[HSE06 with spin–orbit coupling] CaSi7N10 (Pc, monoclinic), holes: Seebeck coefficient at 600 K (doping 1e+18 per cm³) = 758 μV/K, Seebeck coefficient at 600 K (doping 1e+19 per cm³) = 560 μV/K, Seebeck coefficient at 600 K (doping 1e+20 per cm³) = 362 μV/K, Seebeck coefficient at 600 K (doping 1e+21 per cm³) = 170 μV/K
[HSE06] CaGeO3 (C2/c, monoclinic): computed least direct gap = 5.19 eV, computed band gap with spin-orbit coupling = 5.14 eV
[r2SCAN] Rh7IrAl8 (P4/mmm): shear modulus = 115 GPa, Young's modulus = 293 GPa
[r2SCAN with HSE06 band edges] ordered Hf0.5Zr0.5O2 (P-1, triclinic), Vac_Hf defect (remark: further charges may be stable): transition level above valence band (0/-3) = 1.83 eV, transition level below conduction band (0/-3) = 3.55 eV, transition level above valence band (-3/-4) = 1.99 eV, transition level below conduction band (-3/-4) = 3.39 eV
[HSE06] ZnRb2H4 (Pnma, orthorhombic), Li_Zn defect: transition level above valence band (+1/-1) = 2.82 eV, transition level below conduction band (+1/-1) = 2.38 eV
[r2SCAN] WY2O6 (P2/c, monoclinic), (100)-oriented surface, terminated by a half-occupied layer of YO2, with O beneath, from the bulk band edges: surface ionization energy = 6.91 eV
[r2SCAN+rVV10] γ-AlO2H (Cmc21, orthorhombic): elastic constant (C44) = 115 GPa, elastic constant (C55) = 140 GPa, elastic constant (C66) = 20.2 GPa
[r2SCAN with HSE06 band edges] rhombohedral LaOF (R-3m), S on F's site (remark: further charges may be stable): transition level above valence band (+3/+1) = 1.32 eV, transition level below conduction band (+3/+1) = 4.53 eV, transition level above valence band (+1/-1) = 2.11 eV, transition level below conduction band (+1/-1) = 3.74 eV
[HSE06] In3Rb2 (I4/mmm, tetragonal): lattice constant a = 6.932 Å, lattice constant c = 16.08 Å, density = 4.430 g/cm³, mean distance to the nearest neighbour = 3.235 Å, mean distance from In to its 4 nearest neighbours = 2.995 Å; vs experimental value: a = 6.873 Å (X-ray diffraction)
[r2SCAN] GaInZnGeAs4 (Pc, monoclinic), (010)-oriented surface: surface energy = 0.48 J/m2
[r2SCAN+D3(BJ)] HfSeTe (P3m1), +1% biaxial strain in the (0001) plane: lowest optical phonon at the zone centre (negative if imaginary) = 91.28 cm⁻¹
[r2SCAN+rVV10] LiAt (P63mc, hexagonal): nearest neighbours (Li–At) = 2.84 Å
[r2SCAN+rVV10 shifted to the HSE06 gap] CeSrAs2 (P63/mmc, hexagonal): refractive index at 589 nm (across c) = 4.26, refractive index at 589 nm (along c) = 3.53
[r2SCAN] CaRh2Ge2 (I4/mmm): shear modulus = 63.1 GPa, Young's modulus = 160 GPa, Poisson ratio = 0.26, density = 7.27 g/cm³, hydrostatic bulk modulus = 111 GPa, universal anisotropy index = 0.23
[r2SCAN] PdBaSi3 (I4mm, tetragonal): mean on site force constant (Ba) = 106 N/m, mean on site force constant (Pd) = 125 N/m, mean on site force constant (Si) = 93 N/m
[r2SCAN+rVV10] ThSrS3 (Pnma, orthorhombic): hole mass (along a) = 0.68 m_e, hole mass (along c) = 1.4 m_e, hole mass (along b) = 1.6 m_e
[DD-RSH-CAM] 2H-WS2 (P63/mmc, hexagonal), Sn_S defect: emission width at 300 K (electron capture at charge 0) = 0.21 eV
[r2SCAN+rVV10] 1T-TaS2: resistivity times mean free path along worst axis = 82.0 ×10⁻¹⁶ Ω m²
[r2SCAN+rVV10] amorphous Sb55Te45 (remark: a learned potential made the glass): density = 6.010 g/cm³, Young's modulus = 25.649 GPa, mean coordination = 2.780, mean bond length = 2.914 Å, formation energy = 0.038 eV/atom
[r2SCAN with spin–orbit coupling] Ba3GeS5 (Pnma, orthorhombic), holes: Seebeck coefficient at 900 K (doping 1e+18 per cm³) = 765 μV/K, Seebeck coefficient at 900 K (doping 1e+19 per cm³) = 567 μV/K, Seebeck coefficient at 900 K (doping 1e+20 per cm³) = 368 μV/K, Seebeck coefficient at 900 K (doping 1e+21 per cm³) = 172 μV/K
[r2SCAN] EuNpO4(OH)·H2O (P-1, triclinic): net moment = 0.55 μB/atom
[r2SCAN+DMFT at 600 K with a fixed double counting] ZnRu16V8Ge7 (Fm-3m, cubic), double counting: fixed, bands: r2scan, kelvin: 600: magnetic ions' share of the states at the poorer edge of the gap by DMFT, taken as 0 if there is no gap or a wide band sets it = 0.00 %
[r2SCAN] Ni3MnSe2S2 (Cmm2, orthorhombic): density of states within about 0.2 eV of the Fermi level = 0.520 states/eV per atom
[r2SCAN] Ga2PdTb (Cmcm, orthorhombic), (110)-oriented surface, Tb-terminated, with Pd beneath: tensile surface stress averaged over directions = 1.1 N/m
[r2SCAN] Zn2SnTa2O8 (C2/c): hydrostatic bulk modulus = 121 GPa
[r2SCAN+D4] C6N4 (P21/c), (012) surface: surface energy = 0.13 J/m2
[r2SCAN] Be4SiC3 (P-4m2, tetragonal): reflectance at 58.4 nm by TDDFT = 41.9 %, reflectance at 30.4 nm by TDDFT = 0.84 %, depth of absorption at 58.4 nm by TDDFT = 9.2 nm, depth of absorption at 30.4 nm by TDDFT = 57.8 nm
[r2SCAN] VFe (Pm-3m, cubic), -3% isotropic strain within the (001) plane (remark: doubtful): net moment = 0.41 μB/atom; vs experimental value: unstrained VFe (Pm-3m): saturation moment per atom = 0.41 μB (saturation magnetisation)
[GFN1-xTB (tight binding)] In3BP4 (P-4m2, tetragonal): volume = 22.7 Å³/atom
[r2SCAN+rVV10 shifted to the HSE06 gap] Fr2TiS3 (Cmcm): refractive index at 589 nm (along a) = 2.27, refractive index at 589 nm (along b) = 2.36, refractive index at 589 nm (along c) = 2.92
[LDA] orthorhombic HgO, -1.6% isotropic strain within the (010) plane (remark: doubtful: it relaxed to a cell whose proportions differ from the given one's by over 8%): hole mass (harmonic mean over directions) = 0.712 m_e, energy relative to the unstrained cell = 4.976 meV/atom, mean in-plane stress, positive in tension = -3.685 GPa
[mBEEF] ordered BaHf0.5Ti0.5RhAs2 (C222, orthorhombic): density of states within about 0.2 eV of the Fermi level = 0.388 states/eV per atom